Computed values

| Formula | Symmetry | System | Theory | Remark | Calculated bandgap energy [eV] | experiment |
|---|---|---|---|---|---|---|
| Cs₃Er₂YS₆ | C2/m, monoclinic | - | HSE | 4f levels left out | 3.0 | - |
| AgS₂ | C2/m, monoclinic | - | r2SCAN+rVV10 | - | 0.1 | - |
| ordered CdSe₀.₆Te₀.₄ | C2/m, monoclinic | at 1.5 GPa | vdW-DF-C09 | - | 0.0 | CdSe0.6Te0.4 (hexagonal, P63mc): band gap = 1.55 eV (film, optical absorption) |
| natrotantite (Na₂Ta₄O₁₁) | - | - | HSE | - | 5.0 | band gap = 4.1 eV (powder, UV-vis diffuse reflectance) |
| In₃AlGa₂P₃Sb₃ | P31m, trigonal | P31m ordered phase, 67% dissimilar pairs | HSE | - | 0.6 | - |
| MgHfPt | Pnma, orthorhombic | - | r²SCAN | - | 0.0 | - |
| Ca₂AgCuF₈ | P1̄, triclinic | - | r²SCAN | - | 1.2 | - |
| In4Te3Se | P2/c | - | r2SCAN+rVV10 | - | 0.0 | - |
| ZnBe₄Se₅ | R3m, rhombohedral | - | r2SCAN+rVV10 | - | 2.5 | - |
| zinc-blende cadmium(II) selenide | - | - | HSE | - | 1.5 | band gap = 1.7 eV (sphalerite, 300 K, direct) |
| orthopyroxene-type manganese metagermanate | - | - | rev-vdW-DF2 | - | 0.3 | - |
| Tl₂LaPuSe₄ | P2/m, monoclinic | - | HSE | - | 2.0 | - |
| Zr8Ir5RhFe2 | Cm | - | GGA-PBEsol | - | 0.0 | - |
| PdZrMoSe6 | P3m1 | - | PBEsol+DMFT | - | 0.0 | - |
| RhAsS | P213 | - | TM | - | 1.3 | RhAsS (phase not stated): band gap = 1.2 eV |
| MgAs₂ | I4₁22, tetragonal | at 2 GPa | HSE | - | 1.5 | - |